First-principles data

compound  symmetry  theory  remark  volume [Å³/atom]  lab value
lead titanium oxide (PbTiO$_3$)  P4mm, tetragonal  PBE  doubtful: it relaxed to a cell whose proportions differ from the given one's by over 8%  14.1  volume 12.67 Å³/atom (158 K, diffraction)
Tl$_2$CrTiCl$_6$  C2/m, monoclinic  r2SCAN  -  26.0  -
CrB-type NbB  Cmcm  PET-MAD-S 1.6 (machine-learned potential)  -  11.5  volume 11.39 Å³/atom (diffraction)
dicobalt phosphide (Co$_2$P)  Fm$\bar{3}$m, cubic  PBEsol  -  11.0  Co2P (Pnma): volume 10.92 Å³/atom (diffraction)
HfZrC2  I41/amd  PET-OMAD-S (machine-learned potential)  -  12.5  -
NaReN2  P63/mmc  r2SCAN  -  10.5  -
O$_3$N$_2$H$_6$S$_4$  P1, triclinic  r2SCAN+D4  -  13.8  -
ordered Hf$_{0.5}$Zr$_{0.5}$TiN  Amm2, orthorhombic  PBEsol  -  13.7  -